Computed values

## Tl$_2$IF (space group P6$_3$/mmc, no. 194)
the learned potential PET-MAD, at its own relaxed structure and not DFT's results
MLIP-relaxed volume: 30.20 Å3/atom
MLFF-predicted E$_{form}$ after MLFF relaxation: -1.282 eV per atom
formation energy with respect to competing phases, with relaxations and energies from the same ML interatomic potential: 57 meV per atom

## Pb$_2$YSbO$_6$ (space group C2/c, no. 15)
HSE06 results
enthalpy of formation: -1.9 eV per atom

## ordered Sr$_{0.5}$Ca$_{0.5}$Tl$_3$ (space group P4/mmm, no. 123)
a learned potential, quasi-harmonic to first order, on a structure that the potential relaxed and DFT didn't results
α$_L$ (directional avg., 300 K, ML potential): 29.5 ×10⁻⁶ K⁻¹
thermodynamic Grüneisen parameter at 300 K computed with a machine-learned interatomic potential: 2.43
(∂P/∂T)_V at 300 K from a machine-learned interatomic potential: 3.58 MPa/K
MLIP-predicted coefficient of thermal expansion α$_a$ at 300 K: 25.9 ×10⁻⁶ K⁻¹
MLIP-predicted axial thermal expansion coefficient α$_b$ at 300 K: 25.9 ×10⁻⁶ K⁻¹
thermal expansion coefficient along the c axis at 300 K from a machine-learned potential: 36.8 ×10⁻⁶ K⁻¹

## USn2Bi (space group P4/mmm)
r2SCAN results
D$_{calc}$: 10.55 g/cm³
E$_{compound}$ − E$_{competing}$ phases: 58 meV per atom
atomization energy per atom: 3.75 eV per atom
D(E$_F$): 0.69 per eV per atom

## PdThTe (space group P4/nmm, no. 129)
r2SCAN+rVV10 results
average volume per atom: 26 Å3/atom

## strontium disilicide (space group R-3m, no. 166)
PBE results
average volume per atom: 25 Å3/atom
observed: SrSi2 (P4132): volume 23.26 Å³/atom (diffraction)

## Mo$_2$SiO$_4$ (space group Fddd, no. 70)
r2SCAN+U results
D$_{calc}$: 5.47 g/cm³
E$_{compound}$ − E$_{competing}$ phases: 201 meV per atom

## TiVO4 (space group I-4m2)
r2SCAN results
total magnetic moment per atom: 0.2 μ_B/atom